ZnGeClF3 (Pmn21) by HSE06 hybrid DFT => calculated minimum vertical gap between the valence and conduction bands 5.87 eV
KLa2NbO6 (P21/c) by r2SCANh => calculated minimum vertical gap between the valence and conduction bands 5.11 eV, density 5.45 g/cm³, decomposition energy (negative if stable) 83 meV/atom
M'-ytterbium orthotantalate by HSE06 hybrid DFT => calculated minimum vertical gap between the valence and conduction bands 4.61 eV
Ni₃CoO₄ (R3̄m, no. 166) by r2SCAN+U => calculated minimum vertical gap between the valence and conduction bands 3.29 eV
RbK₂Cu₃P₂ (R3̄m, no. 166) by HSEsol => calculated minimum vertical gap between the valence and conduction bands 2.01 eV, density 3.70 g/cm³, decomposition energy (negative if stable) -14 meV/atom
zirconium(II) bromide (P6₃/mmc, no. 194) by HSE06 hybrid DFT => calculated minimum vertical gap between the valence and conduction bands 1.86 eV
Th₂(CN₂)N₂ (P1̄, no. 2) by HSE06 hybrid DFT => calculated minimum vertical gap between the valence and conduction bands 3.23 eV
TbBiTe₃ (R3̄m, no. 166) by HSE06 hybrid DFT (remark: 4f levels left out) => calculated minimum vertical gap between the valence and conduction bands 1.41 eV
boron nitride (R3̄m, no. 166) by HSE06 hybrid DFT => calculated minimum vertical gap between the valence and conduction bands 5.36 eV; vs measured: BN (hexagonal layered, P63/mmc): smallest direct gap 6.36 eV (film, 300 K, photocurrent excitation spectroscopy)
HgZnI4 (P21/m) by HSE06 hybrid DFT => calculated minimum vertical gap between the valence and conduction bands 2.41 eV, calculated band-gap energy (incl. SOC) 2.09 eV
Ba₃SrNb₂O₉ (P6₃/m, no. 176) by r2SCAN meta-GGA => calculated minimum vertical gap between the valence and conduction bands 4.12 eV
Sr₂ThAs₂Te (P3̄m1, no. 164) by HSE06 hybrid DFT => calculated minimum vertical gap between the valence and conduction bands 1.67 eV
silver aluminum disulfide (R3̄m, no. 166) by HSEsol => calculated minimum vertical gap between the valence and conduction bands 2.00 eV, density 4.90 g/cm³, decomposition energy (negative if stable) 88 meV/atom; vs measured: AgAlS2 (I-42d): band gap 3.13 eV (single crystal, room-temperature gap); AgAlS2 (chalcopyrite, I-42d): density 3.94 g/cm³
ThH₂Br₂ (Cmcm, no. 63) by HSE06 hybrid DFT => calculated minimum vertical gap between the valence and conduction bands 0.61 eV
Ca₃InAs₃ (Pnma, no. 62) by HSE06 hybrid DFT => calculated minimum vertical gap between the valence and conduction bands 1.37 eV
RbSrLaI₆ (P312, no. 149) by HSE06 hybrid DFT => calculated minimum vertical gap between the valence and conduction bands 3.87 eV
LuBrF (R3̄m, no. 166) by r2SCAN+rVV10 => calculated minimum vertical gap between the valence and conduction bands 1.61 eV
2H-LiNbS₂ by r2SCAN meta-GGA => calculated minimum vertical gap between the valence and conduction bands 1.67 eV
Ba2CuHgO4 (P4/mmm) by r2SCAN meta-GGA => calculated minimum vertical gap between the valence and conduction bands 1.25 eV
rubidium tin tribromide (R3c, no. 161) by HSE06 hybrid DFT => calculated minimum vertical gap between the valence and conduction bands 2.73 eV
BaZr₂F₁₀ (C2/m, no. 12) by PBE0 => calculated minimum vertical gap between the valence and conduction bands 9.88 eV, density 3.75 g/cm³; vs measured: BaZr2F10 (β): density 4.35 g/cm³
Ba₄(Se₂)(HF₂)₂F₄ (P1̄, no. 2) by HSE06 hybrid DFT => calculated minimum vertical gap between the valence and conduction bands 3.05 eV
MnPdCl₆ (P3̄1m, no. 162) by r2SCAN+U+rVV10 => calculated minimum vertical gap between the valence and conduction bands 0.94 eV
Cd3Co2O6 (C2/m) by HSE06 hybrid DFT => calculated minimum vertical gap between the valence and conduction bands 2.50 eV
Cs2LiAl3F12 (R-3m) by r2SCAN0 => calculated minimum vertical gap between the valence and conduction bands 11.19 eV, density 4.01 g/cm³, decomposition energy (negative if stable) -25 meV/atom
cubic potassium hexabromopalladate by HSE06+D3 => calculated minimum vertical gap between the valence and conduction bands 1.26 eV, density 4.28 g/cm³, decomposition energy (negative if stable) -31 meV/atom
Cs₂CuFeBr₆ (I4/mmm, no. 139) by r2SCANh => calculated minimum vertical gap between the valence and conduction bands 1.21 eV, density 4.75 g/cm³
NaMgRhH₆ (F4̄3m, no. 216) by DFT-LDA => calculated minimum vertical gap between the valence and conduction bands 3.33 eV
sulphuryl chloride (Fdd2, no. 43) by HSE06 hybrid DFT => calculated minimum vertical gap between the valence and conduction bands 5.52 eV
SrSn₂P₂ (R3̄m, no. 166) by HSE06 hybrid DFT => calculated minimum vertical gap between the valence and conduction bands 0.21 eV
fresnoite-type barium titanium germanate (P4bm, no. 100) by r2SCAN meta-GGA => calculated minimum vertical gap between the valence and conduction bands 4.56 eV
BaCuO2Br (Cmcm) by r2SCANh => calculated minimum vertical gap between the valence and conduction bands 2.64 eV, density 4.77 g/cm³, decomposition energy (negative if stable) -36 meV/atom